Within HSE06, BeCdP4PbSn in I-4 is found to have a volume of 23.0 Å³/atom.

the calcium gallium germanide Ca2GaGe3 in Cm was studied in r2SCAN, where its volume equals 21.7 Å³/atom.

Within r2SCAN+rVV10, Hf2P2Te4Zr3 in R-3m is found to have a volume of 23.3 Å³/atom.

Within PBEsol, thallium nickelate (TlNiO3) in Pnma (remark: doubtful) is found to have a volume of 10.5 Å³/atom. When TlNiO3 (P21/c) is measured, the volume is 10.66 Å³/atom (diffraction).

the Ni-Cu compound NiCu3 in I4/mmm was studied in PET-OMat-S (machine-learned potential), where its volume equals 11.5 Å³/atom.

Within r2SCAN, the Zn-Ga-Al compound Zn2GaAl2 in I4/mmm is found to have a volume of 17.6 Å³/atom.

A15 Nb3Pt in Pm-3n was studied in LDA, where its volume equals 16.5 Å³/atom. When it is measured, the volume is 16.96 Å³/atom (diffraction).

Within r2SCAN, As2CaGe in I-42d is found to have a volume of 25.7 Å³/atom.

Within r2SCAN-L, Au3Al in P-6m2 is found to have a volume of 17.6 Å³/atom.

Nb2Rh2Pd in C2/m was studied in r2SCAN, where its volume equals 15.6 Å³/atom.

Within r2SCAN+rVV10, the silver vanadium telluride Ag3VTe4 in P-43m is found to have a volume of 31.5 Å³/atom.

Within r2SCAN+rVV10, C26H32N2 in P-1 is found to have a volume of 8.2 Å³/atom.

Hf3S4Se4W in Cm (Cm site ordering, fraction of unlike pairs = 33%) was studied in PET-MAD-S 1.6 (machine-learned potential), where its volume equals 23.1 Å³/atom.

ScTaAl4 in F-43m was studied in r2SCAN, where its volume equals 16.5 Å³/atom.

ordered Mg0.5Zn0.5S0.25Se0.75 in P-421m was studied in HSE06, where its volume equals 23.7 Å³/atom.

the Ti-Fe-Al compound TiFe2Al in P4/mmm (under biaxial strain of -0.75% in the (100) plane) was studied in r2SCAN, where its volume equals 12.1 Å³/atom.

Within HSE06, PoSiZr in P4/nmm is found to have a volume of 24.4 Å³/atom.

Within r2SCAN, Ti4Rh2N in Fd-3m is found to have a volume of 13.8 Å³/atom.

Ba2LuInO5 in Ima2 (no spin) was studied in r2SCAN+U, where its volume equals 17.5 Å³/atom.

Within HSE06, BaYLiTe3 in P21/m is found to have a volume of 33.7 Å³/atom.

vanadium(III) nitride (VN) in P63/mmc (nonmagnetic calculation) was studied in r2SCAN, where its volume equals 8.6 Å³/atom. In the lab, VN (Fm-3m) shows a volume of 8.82 Å³/atom (293 K, diffraction).

Within r2SCAN+rVV10, AgPSe4 in P-1 is found to have a volume of 28.4 Å³/atom.

Within r2SCAN, MoC in P63/mmc is found to have a volume of 12.0 Å³/atom.

Within LDA, NaAgHgSiSeTe3 in P1 is found to have a volume of 27.9 Å³/atom.

Within r2SCAN, the magnesium manganese oxide Mg7MnO8 in P4/mmm (uniaxial strain ∥ [110]: -0.5%) is found to have a volume of 9.5 Å³/atom.

MgScAgNi in F-43m was studied in PBEsol, where its volume equals 16.5 Å³/atom.

the titanium niobium phosphide Ti5Nb5P6 in Amm2 was studied in r2SCAN, where its volume equals 14.7 Å³/atom.

Within OFR2, the Tm-Au compound TmAu2 in I4/mmm is found to have a volume of 19.6 Å³/atom. In experiments on it, the volume is 19.69 Å³/atom (diffraction).

the tantalum zinc nitride Ta2Zn4N in P3 was studied in r2SCAN, where its volume equals 13.9 Å³/atom.

the Nb-Pt-Zn compound NbPt5Zn2 in I4/mmm was studied in PET-OMAD-S (machine-learned potential), where its volume equals 14.7 Å³/atom.

the strontium silver chromium telluride SrAgCrTe3 in P21/m was studied in r2SCAN+rVV10, where its volume equals 27.2 Å³/atom.

Within r2SCAN, BC4HgKN4 in P21/c is found to have a volume of 19.2 Å³/atom.